Formula, Symmetry, System, Theory, Volume [Å³ per atom], lab value
orthorhombic Ag2ZnSnS2Te2, Fmm2, -, MACE-MPA-0 (machine-learned potential), 28.0, -
rhombohedral ZrFe3, R3m, -, r²SCAN, 14.2, -
tetragonal LaCr3As3, P4/nmm, -, r2SCAN+rVV10, 20.7, -
trigonal GaAl2BP4, P3m1, +0.5% isotropic strain within the (0001) plane, SevenNet-0+D3(BJ) (machine-learned potential), 17.9, -
orthorhombic InGa2P2Sb, Imm2, uniaxial strain ∥ [010]: -0.75%, HSE06, 24.7, -
monoclinic CrMn2As3, P2/m, -, r²SCAN, 17.4, -
tetragonal TaV2Ga2, P4/mbm, -, r²SCAN, 14.9, -
cubic GdBi3O6, Ia-3, -, r2SCAN+rVV10, 16.6, -
orthorhombic In2AlN3, Cmc21, -, r²SCAN, 13.6, -
trigonal CrFe7Al4, P-3m1, -, r²SCAN, 12.3, -
Hf2WRu5B2, P4/mbm, -, r²SCAN, 13.5, -
YGe1−xCox (x = 0.5), Cmcm, randomly mixed alloy, r²SCAN, 22.1, -
tetragonal KBaSrLa3Ca6, I4mm, -, PBEsol, 43.1, -
triclinic Ag2HgZrS2TeSe, P1, -, HSE06, 27.9, -
SrGaO(BO3), Pbam, -, r²SCAN, 14.7, SrGaO(BO3) (Pccn): volume = 14.18 Å³/atom (diffraction)
orthorhombic MnCo, Pmma, -0.5% isotropic strain within the (001) plane, MEAM (force field), 11.4, -